Simulation summary

CsK2Zn3As3 [P6_3/mcm, #193] by r2SCAN+rVV10 → enthalpy of formation -0.56 eV/atom
DyCoB2 [Pnma, #62] by PBE → mass density 8.81 g/cm3, decomposition energy (negative if stable) 48 meV/atom, total DOS at the Fermi energy 0.26 per eV per atom
Sc5Tl3 [P63/mcm] by r2SCAN, from the Fermi surface → mean plasma energy ħω_p 1.61 eV
Pt2AcO4 [I4_1/a, #88] by PBEsol → magnetic moment per atom 0.00 μB per atom
perovskite-type YRh3B [Pm-3m] by PBE → cell volume per atom 14.9 Å^3/atom [lab value: volume = 14.44 Å³/atom (diffraction)]
KVBr3 [P6_3/mmc, #194] by r2SCAN+U+rVV10 → enthalpy of formation -1.51 eV/atom
Zr5Bi3P [P63/mcm] by a learned potential, quasi-harmonic to first order, on a structure that the potential relaxed and DFT didn't → direction-averaged linear CTE at 300 K (MLIP) 10.6 ×10⁻⁶ K⁻¹, average coefficient of linear thermal expansion between 300 and 1000 K from a machine-learned interatomic potential 10.9 ×10⁻⁶ K⁻¹, average Grüneisen parameter at 300 K from a machine-learning potential 1.92, constant-volume temperature derivative of pressure at 300 K from a machine-learned force field 3.49 MPa/K, linear thermal expansion coefficient along the a axis at 300 K from a machine-learning potential 8.3 ×10⁻⁶ K⁻¹, b-axis CTE at 300 K (ML potential) 8.3 ×10⁻⁶ K⁻¹
ZnAl2Se4 [Fd-3m] by HSE06 → magnetic moment per atom 0.00 μB per atom
In8P7As [Cm, #8], (010) biaxial strain, ε = -1% by PBE → hole effective mass m_h* harmonically averaged over directions 0.085 m_e, strain energy 2.005 meV/atom, direction-averaged in-plane stress σ_ip (positive for tension) -1.189 GPa
alpha′-Ag3In [Pm-3m, #221] by vdW-DF-C09 → theoretical band gap 0.00 eV
CsSbSe2 [Cc, #9] by r²SCAN → mass density 3.80 g/cm3, atomisation energy per atom 2.88 eV/atom [lab value: CsSbSe2 (P21/c): density = 4.92 g/cm³ (direct density measurement)]
KVWF6 [Cm, #8] by r2SCAN+U → cell volume per atom 15.6 Å^3/atom